Computed values

According to r2SCAN+rVV10 with HSE06 band edges, hexagonal WS2(0001)/cubic GaP(110) has an Ev(WS2) - Ev(GaP) of 0.41 eV and an Ec(WS2) - Ec(GaP) of -0.30 eV.

According to r²SCAN, Ca6Ag5Sb (space group Immm) has a N(EF) with SOC of 0.45 per eV per atom.

According to r2SCAN+rVV10, C7H5KOS (space group C2/c) has a Bader volume averaged over K sites of 20.6 Å^3, a Bader volume averaged over H sites of 6.9 Å^3, a Bader volume averaged over C sites of 10.8 Å^3, a Bader volume averaged over O sites of 16.7 Å^3 and a Bader volume averaged over S sites of 30.8 Å^3.

According to r2SCAN + spin-orbit coupling, electrons in the conduction band of Ag2CdSnTe4 (space group I-42m) (remark: The undoped crystal's own electrons and holes change the coefficient by 10 μV/K or more up to 10¹⁸ per cm³ at 300 K, up to 10¹⁹ at 600 K and up to 10¹⁹ at 900 K, and the second set's often at heavier doping and lower temperature too. Those values hang on the gap, and on giving electrons and holes the same relaxation time. r2SCAN usually makes a gap too narrow. HSE06 gives these bands a gap of 0.38 eV) has a maximum power factor per unit relaxation time (PF/τ) at 300 K of 3.8 ×10¹⁰ W/(m K² s), a maximum power factor per unit relaxation time (PF/τ) at 600 K of 12 ×10¹⁰ W/(m K² s) and a maximum power factor per unit relaxation time (PF/τ) at 900 K of 20 ×10¹⁰ W/(m K² s).

According to r2SCAN+U, Mg2FeNb2O8 (space group C2/c) has a shear modulus G of 62 GPa and a Young modulus of 163 GPa.

At the r²SCAN level, CdO (space group P3m1) shows a band gap Eg neglecting spin-orbit coupling (r2SCAN) of 0.12 eV. Measurements on CdO (Fm-3m) find a band gap of 0.84 eV (100 K, thermoreflectance).

At the r2SCAN+U level, Hg4Fe2In3Cr3O16 (space group R-3m) shows a mass density of 7.75 g/cm3 and an E_compound − E_competing phases of 51 meV atom⁻¹.

At the r2SCAN + spin-orbit coupling level, holes in K2NaInAs2 (space group Ibam) (remark: The undoped crystal's own electrons and holes change the coefficient by 10 μV/K or more up to 10¹⁸ per cm³ at 900 K, and the second set's often at heavier doping and lower temperature too. Those values hang on the gap, and on giving electrons and holes the same relaxation time. r2SCAN usually makes a gap too narrow. HSE06 gives these bands a gap of 1.37 eV) shows a 300 K Seebeck coefficient when doped to 1e+18 carriers per cubic centimeter of 557 uV/K, a 300 K Seebeck coefficient when doped to 1e+19 carriers per cubic centimeter of 360 uV/K, a 300 K Seebeck coefficient when doped to 1e+20 carriers per cubic centimeter of 169 uV/K and a 300 K Seebeck coefficient when doped to 1e+21 carriers per cubic centimeter of 46 uV/K.